{"compound": "In3AlP2As2", "space_group": "Amm2", "system": "+1.5% uniaxial strain along [001]", "method": "r2SCAN meta-GGA", "lowest zone-center optical phonon frequency (negative if imaginary) [cm-1]": 47.22}
{"compound": "hexagonal perovskite Ru2CaBa3O9", "method": "r2SCAN and HSE06", "centre of the most intense infrared absorption band [cm-1]": 662, "maximum IR mode intensity [km/mol]": 4196, "total IR intensity [km/mol]": 13151, "maximum polar-mode LO frequency ωLO [cm-1]": 779}
{"compound": "Sc3YO6", "space_group": "Ia-3, cubic", "system": "oxygen-site chlorine (ClO)", "method": "r2SCAN with HSE06 band edges", "remark": "further charges may be stable", "no. of unpaired e⁻ (charge +1)": 0.00, "no. of unpaired e⁻ (charge 0)": 1}
{"compound": "Cu2ZnGeTeS3", "space_group": "Cm", "method": "r2SCAN meta-GGA", "r2SCAN-BTE κl ∥ a at 300 K [W m-1 K-1]": 7.34, "lattice thermal conductivity along the b axis at 300 K (BTE, r2SCAN) [W m-1 K-1]": 5.88, "κL along c at 300 K (r2SCAN-BTE) [W m-1 K-1]": 6.63, "MFP below which phonons contribute 50% of κ_lat at 300 K (r²SCAN, BTE) [nm]": 133.6, "isotope-pure κph at T = 300 K, averaged over directions (BTE, r2SCAN) [W m-1 K-1]": 6.62, "proportion of the scattering of heat-conducting phonons due to four-phonon processes at 300 K with the r²SCAN meta-GGA [%]": 12.5}
{"compound": "CuF2", "space_group": "P42/mnm, tetragonal", "experiment": "CuF2 (monoclinic distorted rutile, P21/c): ordered moment = 0.75 μB (for Cu, neutron powder diffraction)", "method": "HSE06 hybrid DFT", "maximum atom-resolved spin moment [μB]": 0.856}
{"compound": "USeO5", "space_group": "P21/m, monoclinic", "experiment": "a = 5.408, b = 9.278, c = 4.255 Å (diffraction, on the paper's own axes)", "method": "r2SCAN+D3(BJ)", "a [Å]": 4.239, "b-axis lattice constant [Å]": 9.319, "c [Å]": 5.352, "crystal density [g/cm^3]": 6.254, "average distance from each atom to its closest neighbor [Å]": 1.738, "lattice parameter β (conventional cell) [deg]": 94.42}
{"compound": "Ni3MgB2", "space_group": "P6422, hexagonal", "method": "r2SCAN+SOC", "remark": "The undoped crystal's own electrons and holes change the coefficient by 10 μV/K or more up to 10²¹ per cm³ at 300 K, up to 10²¹ at 600 K and up to 10²¹ at 900 K, and the second set's often at heavier doping and lower temperature too. Those values hang on the overlap, and on giving electrons and holes the same relaxation time. r2SCAN can close a real gap", "intrinsic Seebeck coefficient along the a axis at 300 K [μV K⁻¹]": 31, "intrinsic Seebeck coefficient along the a axis at 600 K [μV K⁻¹]": 28, "intrinsic Seebeck coefficient along the a axis at 900 K [μV K⁻¹]": 9, "intrinsic Seebeck coefficient along the c axis at 300 K [μV K⁻¹]": 25, "intrinsic Seebeck coefficient along the c axis at 600 K [μV K⁻¹]": 43, "intrinsic Seebeck coefficient along the c axis at 900 K [μV K⁻¹]": 50}
{"compound": "V2Mo3H", "space_group": "I-4m2", "system": "(112) surface", "method": "GGA-PBEsol", "γ_surf [J/m²]": 3.09}
{"compound": "Ba5SrO6", "space_group": "C2/m", "method": "r2SCAN shifted to the HSE06 gap", "direct optical absorption onset E_onset at 1 μm⁻¹ [eV]": 3.67, "calculated absorption onset relative to the band gap [eV]": 0.19, "direct optical absorption onset E_onset at 10 μm⁻¹ [eV]": 4.91, "direct-transition absorption coefficient α(589 nm) [per μm]": 0.00, "maximum theoretical PV efficiency for a 0.5-micrometer-thick absorber (direct absorption only) [%]": 0.6}
{"compound": "Ca5SrO6", "space_group": "C2/m, monoclinic", "method": "r2SCAN meta-GGA", "r2SCAN-BTE κl ∥ a at 300 K [W m-1 K-1]": 9.19, "lattice thermal conductivity along the b axis at 300 K (BTE, r2SCAN) [W m-1 K-1]": 8.27, "κL along c at 300 K (r2SCAN-BTE) [W m-1 K-1]": 9.47, "MFP below which phonons contribute 50% of κ_lat at 300 K (r²SCAN, BTE) [nm]": 47.7, "isotope-pure κph at T = 300 K, averaged over directions (BTE, r2SCAN) [W m-1 K-1]": 9.01, "Γ_4ph/Γ_total of heat-carrying phonons at 300 K (r2SCAN, BTE) [%]": 6.9}
{"compound": "CoI2", "system": "isolated sheet, constrained to the CdI2 lattice", "method": "HSE06 hybrid DFT", "calculated band gap Eg [eV]": 2.97}
{"compound": "Al4Pd2RuLa", "space_group": "R-3m, rhombohedral", "system": "neutral nitrogen at an interstitial site (N_i), supercell size: 32 atoms", "method": "r2SCAN meta-GGA", "density of electronic states g(E) within roughly 0.4 eV on either side of the Fermi level [states/eV per atom]": 0.351}
{"compound": "Nb5TaN6", "space_group": "P-6, hexagonal", "method": "r2SCAN meta-GGA", "cell volume per atom [Å³/atom]": 11.4}
{"compound": "Sr5GeAs2", "space_group": "C2/c, monoclinic", "system": "treated as non-magnetic", "method": "r2SCAN meta-GGA", "cell volume per atom [Å³/atom]": 33.5}
{"compound": "PtTa2", "space_group": "Fmmm, orthorhombic", "method": "r2SCAN meta-GGA", "EFG Vzz (Ta) [×10²¹ V/m²]": 3.28, "magnitude of e²qQ/h at the Ta site [MHz]": 251, "highest-frequency Ta NQR line [MHz]": 51.6}
{"compound": "Ru2CaO6", "space_group": "Pnma, orthorhombic", "method": "r2SCAN meta-GGA", "rms displacement u_rms of O along [100] at T = 298 K [Å]": 0.076, "root-mean-square displacement of oxygen atoms along b at 298 K [Å]": 0.072, "root-mean-square displacement of oxygen along the c axis at 298 K [Å]": 0.077}
{"compound": "ULa3Rb4Se8", "space_group": "R-3m, rhombohedral", "method": "r2SCAN+rVV10", "calculated band gap Eg [eV]": 0.45}
{"compound": "Cu6TaNbTe8", "space_group": "P-4m2", "method": "r2SCAN+rVV10", "5s-projected electron count per Te site in the occupied bands": 1.8, "barycentre of the filled part of the Te 5s band referenced to the valence band edge Ev [eV]": -11.35, "5p-projected electron count per Te site in the occupied bands": 4.4, "barycentre of the filled part of the Te 5p band referenced to the valence band edge Ev [eV]": -2.97}
{"compound": "Zr6Hf3N (2 0 1)", "space_group": "Cmc21, orthorhombic", "method": "r2SCAN meta-GGA", "γ_surf [J/m²]": 2.11}
{"compound": "C20H10F2N2O2", "space_group": "P-1", "system": "S on F's site, in equilibrium with the phases into which the crystal would decompose", "method": "r2SCAN+rVV10 with HSE06 band edges", "defect formation energy ΔHD,q (q = -1, EF = EV) [eV]": 2.35}
{"compound": "Rb3FeP2O8", "space_group": "C2/m, monoclinic", "method": "r2SCAN+U", "electron effective mass [m0]": 8.60}
{"compound": "BiKTe2", "space_group": "R-3m, rhombohedral", "method": "HSE06 hybrid DFT", "calculated direct band gap [eV]": 1.89, "calculated Eg (with SOC) [eV]": 0.82, "calculated direct gap Eg,dir with spin-orbit coupling included [eV]": 0.92}
{"compound": "GaBa5I5", "space_group": "C2/m, monoclinic", "method": "HSE06 hybrid DFT", "calculated band gap Eg [eV]": 0.00}
{"compound": "ScAuBa2O4", "space_group": "P4/mmm, tetragonal", "system": "at a temperature of 300 K", "method": "r2SCAN meta-GGA", "3rd-order/2nd-order force ratio in percent for thermal displacements with classical statistics": 17, "percentage contribution of four-phonon processes to the scattering of heat-carrying phonons": 12, "percent of lattice heat conduction due to interband phonon tunneling": 8}
{"compound": "Ga2Pt2Mg", "space_group": "Pmmn, orthorhombic", "method": "r2SCAN meta-GGA", "DOS(EF) (with SOC) [per eV per atom]": 0.32}
{"compound": "orthorhombic AlDyO3", "system": "holes", "method": "HSE06 hybrid DFT", "300 K Seebeck coefficient when doped to 1e+18 carriers per cubic centimeter [μV K⁻¹]": 667, "300 K Seebeck coefficient when doped to 1e+19 carriers per cubic centimeter [μV K⁻¹]": 470, "300 K Seebeck coefficient when doped to 1e+20 carriers per cubic centimeter [μV K⁻¹]": 281, "300 K Seebeck coefficient when doped to 1e+21 carriers per cubic centimeter [μV K⁻¹]": 139}
{"compound": "ZrY4N4F2", "space_group": "P-3m1, trigonal", "method": "r2SCAN+rVV10", "crystal density [g/cm^3]": 5.95, "E_compound − E_competing phases [meV/atom]": 42, "cohesive energy [eV/atom]": 6.58, "N(EF) [per eV per atom]": 0.19}
{"compound": "Ca3SeS2", "space_group": "P-3m1, trigonal", "system": "sulfur-site nitrogen (NS)", "method": "r2SCAN with HSE06 band edges", "no-phonon line energy for electron trapping by the defect in charge state 0 [eV]": 2.08, "relaxation energy for electron capture in charge state 0 [eV]": 0.83, "mean energy of the phonons coupled to electron capture by a center of charge 0 [meV]": 28, "lower bound on the Huang–Rhys factor S for electron capture in charge state 0": 29.9, "peak photon energy emitted if electron capture by the 0 charge state is radiative [eV]": 1.25}
{"compound": "CdHgTeSe", "space_group": "R3m, rhombohedral", "system": "cadmium-site indium (InCd), growth conditions most conducive to defect formation", "method": "r2SCAN+rVV10 with HSE06 band edges", "defect formation energy ΔHD,q (q = +1, EF = EV) [eV]": -0.28, "defect formation energy ΔHD,q (q = 0, EF = EV) [eV]": 0.12}
{"compound": "Ga3Pt4Sr2As", "space_group": "P-4m2, tetragonal", "method": "r2SCAN meta-GGA", "mean Bader basin volume V_Bader of Sr [Å³]": 17.8, "mean Bader basin volume V_Bader of Pt [Å³]": 25.0, "mean Bader basin volume V_Bader of Ga [Å³]": 14.6, "mean Bader basin volume V_Bader of As [Å³]": 18.8}
{"compound": "Ag5CuSc6", "space_group": "Immm, orthorhombic", "method": "r2SCAN meta-GGA", "optical dielectric constant (real part, 633 nm)": -2.3, "imaginary permittivity ε″ at 633 nm": 6.5}
{"compound": "BaBiO(BO3)", "space_group": "C2/m", "method": "r2SCAN meta-GGA", "mean force-constant self-term for Ba [N/m]": 82, "mean force-constant self-term for Bi [N/m]": 275, "mean force-constant self-term for B [N/m]": 630, "mean force-constant self-term for O [N/m]": 256}